## crystal of GaN with magnesium doping of 10^15 per cm³, thermally annealed at 800 °C following 800 °C growth at anion share 1 under hydrogen at 10^0 bar
VASP (PBEsol with hybrid band edges) results
remark: hydrogen from H2 or its compound with the anion, whichever gives it the lower chemical potential
acceptor level measured from the valence-band edge: 0.529 eV

## Cl$_{3}$CrRb (P4/mbm)
r2SCAN+U+rVV10 results
E$_{form}$: -1.75 eV per atom

## CoCuSi4 (R-3m)
PBEsol results
density ρ: 4.87 g cm⁻³
density of states at the Fermi energy: 0.27 per eV per atom

## AgReO$_{4}$ (silver perrhenate) (I4$_{1}$/a)
evGW0 results
computed band gap E$_{g}$: 4.62 eV

## AlGa$_{3}$P$_{4}$ (P$\bar{4}$3m), +1.2% biaxial strain in the (001) plane
PBEsol results
ε(0): 12.3

## CsCl-type AuY
r2SCAN results
electronic density of states near the Fermi level (within about 0.2 eV): 0.526 states/eV per atom
mean carrier speed at the Fermi energy: 6.905 10⁵ m/s
G$_{VRH}$: 32.53 GPa
VRH Young's modulus: 87.59 GPa
elastic modulus C$_{11}$: 134.2 GPa
elastic modulus C$_{12}$: 75.39 GPa

## H-LaBO3 (P21/m)
HSE06 results
computed band gap E$_{g}$: 6.26 eV

## Ag$_{2}$Cu$_{2}$O$_{3}$ (I4$_{1}$/amd)
r2SCAN+rVV10 results
computed band gap E$_{g}$: 0.79 eV
measured: Ag2Cu2O3 (I41/amd): optical gap = 2.2 eV (direct, RF sputtered film)

## layered lithium cobalt oxide (R$\bar{3}$m)
PBE results
V/N: 8.3 Å³ per atom
measured: volume = 8.06 Å³/atom (diffraction)

## Li3PtBi (R3m)
r2SCAN results
E$_{form}$: -0.52 eV per atom

## tetragonal lead titanate, at 10 GPa
PET-OMAD-S (machine-learned potential) results
B$_{0}$: 184 GPa
measured: PbTiO3 (P4mm) at ambient pressure: bulk modulus = 81.56 GPa

## TiRuCN (P3m1), on the lattice of TiHfCN
r2SCAN results
electronic density of states near the Fermi level (within about 0.2 eV): 0.474 states/eV per atom
mean carrier speed at the Fermi energy: 3.513 10⁵ m/s
free-carrier plasma energy averaged over all directions: 4.143 eV
in-plane Drude plasma frequency: 4.423 eV
unscreened plasma frequency along c: 3.515 eV
(ρλ)_avg over directions: 11.68 10⁻¹⁶ Ω m²